| compound | symmetry | system | theory | result | experiment |
|---|---|---|---|---|---|
| ErNiGa | Pnma | - | DFT (PBE) | formation energy -0.66 eV per atom | - |
| Li2Mg2AgGa5 | P42/m | - | r2SCAN meta-GGA | share of sunlight that a flat surface absorbs 17 %; plasmonic quality −ε1/ε2 at 300 nm 2.07; reflectance at 300 nm 77 %; transmittance of daylight through a film 10 nm thick 14 %; contrast of the reflectance between polarisations at 300 nm 2 points; ratio of the second-greatest to the greatest of the three principal plasma energies 0.98 | - |
| cinnabar-type mercury selenide | P3221 | - | r2SCAN+rVV10 | volume 26.1 Å³ per atom | HgSe (F-43m): volume = 28.07 Å³/atom (diffraction) |
| palladium (Pd) | - | +2.25% biaxial strain parallel to (001), zero out-of-plane strain | DFT (PBE) | resistivity times mean free path, ρλ (in the basal plane) 4.211 10⁻¹⁶ Ω m²; resistivity times mean free path, ρλ (along c) 4.304 10⁻¹⁶ Ω m² | - |
| Na2CaCdSb2 | Pmc21 | - | HSE06 hybrid DFT | calculated band gap 0.98 eV | - |
| strontium monosilicide (SrSi) | Pnma | - | r2SCAN meta-GGA | volume 27.6 Å³ per atom | SrSi (Cmcm): volume = 27.64 Å³/atom (diffraction) |
| LiMn3Pt | P212121 | - | r2SCAN meta-GGA | density 8.33 g/cm³; cohesive energy 3.69 eV/atom; states at Fermi level 0.514 per eV per atom | - |
| Tc4O11F6 | P-1 | - | r2SCAN meta-GGA | magnetic moment 0.00 μB per atom | - |
| Ti2HfC2N | I4mm | on the lattice of Ti2VC2N | PW91 | density of states within about 0.2 eV of the Fermi level 0.242 states/eV per atom | - |
| TaFeSi | P-62m | - | r2SCAN meta-GGA | volume 13.6 Å³ per atom | - |
| RbAu | Pm-3m | start: r²SCAN | G0W0 from r2SCAN | least direct gap by G0W0 from r2SCAN 2.85 eV; excess of the least direct gap over the band gap by G0W0 from r2SCAN 1.50 eV | - |
| Eu3Ge5 | P-62m | - | r2SCAN+rVV10 | density 7.11 g/cm³; energy above competing phases 9 meV/atom; cohesive energy 4.13 eV/atom; states at Fermi level 0.68 per eV per atom | - |